1. Ra2FeO4 (I4/mmm, no. 139): r²SCAN (remark: the magnetic order is undecided) largest atomic magnetic moment 3.14 Bohr magnetons, magnetization 0.41 T, abs(P(EF)) 34 %, E(lowest non-FM order) − E(FM) 1 meV per magnetic atom
2. MnFeVO5 (C2/c, no. 15): r²SCAN largest atomic magnetic moment 3.99 Bohr magnetons, magnetization 0.00 T, E(lowest non-FM order) − E(FM) -124 meV per magnetic atom
3. Gd3NiSi2 (Pnma): r²SCAN (remark: the magnetic order is undecided) largest atomic magnetic moment 7.16 Bohr magnetons, magnetization 1.93 T, abs(P(EF)) 49 %; vs measured: net moment 3.6 μB/atom (by magnetisation measurements, on an annealed sample)
4. Na7Cu2Cl11 (P-1, no. 2): r²SCAN largest atomic magnetic moment 0.57 Bohr magnetons, magnetization 0.00 T, E(lowest non-FM order) − E(FM) -4.1 meV per magnetic atom
5. SrCoTi2O6 (R3, no. 146): r2SCAN+U largest atomic magnetic moment 2.63 Bohr magnetons, magnetization 0.00 T, E(lowest non-FM order) − E(FM) -2 meV per magnetic atom
6. Zr2TiFe3Si3 (Ima2, no. 46): r²SCAN largest atomic magnetic moment 2.18 Bohr magnetons, magnetization 0.00 T, abs(P(EF)) 0.0 %, E(lowest non-FM order) − E(FM) -106 meV per magnetic atom
7. Ca2RuO3Br (Cmcm, no. 63): r2SCAN+rVV10 largest atomic magnetic moment 0.57 Bohr magnetons, magnetization 0.00 T, E(lowest non-FM order) − E(FM) -45 meV per magnetic atom
8. Na2CrO3 (C2/c, no. 15): r2SCAN+U (remark: the magnetic order is undecided) largest atomic magnetic moment 1.58 Bohr magnetons, magnetization 0.00 T, E(lowest non-FM order) − E(FM) -0.4 meV per magnetic atom
9. Mn4BeB4 (Immm, no. 71): r²SCAN largest atomic magnetic moment 2.50 Bohr magnetons, magnetization 1.39 T, abs(P(EF)) 26 %, E(lowest non-FM order) − E(FM) 13 meV per magnetic atom
10. Hf4CoP (P321, no. 150): r²SCAN largest atomic magnetic moment 0.74 Bohr magnetons, magnetization 0.00 T, abs(P(EF)) 0.0 %, E(lowest non-FM order) − E(FM) -6 meV per magnetic atom
11. BaVS3 (C2/c, no. 15): r²SCAN largest atomic magnetic moment 1.67 Bohr magnetons, magnetization 0.00 T, E(lowest non-FM order) − E(FM) -6 meV per magnetic atom
12. TiWRu2P2 (P2_1/m, no. 11): r²SCAN (remark: the magnetic order is undecided) largest atomic magnetic moment 0.28 Bohr magnetons, magnetization 0.05 T, abs(P(EF)) 4 %, E(lowest non-FM order) − E(FM) 5.4 meV per magnetic atom